First-principles data

monoclinic Cu₂SiS₃ [#9] was studied in r2SCAN, where its ε∞ (r2SCAN) equals 7.92.
Within r2SCAN, KF [Fm-3m] is found to have an ε∞ (r2SCAN) of 1.94. In the lab, KF (Fm-3m) shows an electronic permittivity of 1.85.
Cs₂PbF₆ [#186] was studied in r2SCAN, where its ε∞ (r2SCAN) equals 2.26.
CsPaSe₃ [#221] was studied in r2SCAN, where its ε∞ (r2SCAN) equals 8.93.
Ba₂MgMoO₆ [#225] was studied in r2SCAN, where its ε∞ (r2SCAN) equals 4.54.
RbCuS [Cmcm] was studied in r2SCAN, where its ε∞ (r2SCAN) equals 3.59.
Within r2SCAN, Cu₃In₃SiSe₈ [#81] is found to have an ε∞ (r2SCAN) of 8.86.
Within r2SCAN, WSi₂N₄ [#194] is found to have an ε∞ (r2SCAN) of 6.61.
Within r2SCAN, rhombohedral CsGeCl3 [R3m] is found to have an ε∞ (r2SCAN) of 3.92.
CdGe₂S₄ [#82] was studied in r2SCAN, where its ε∞ (r2SCAN) equals 7.89.
PbBi₂S₄ [#12] was studied in r2SCAN, where its ε∞ (r2SCAN) equals 12.27.
orthorhombic Bi₂SiO₅ [#36] was studied in r2SCAN, where its ε∞ (r2SCAN) equals 4.55.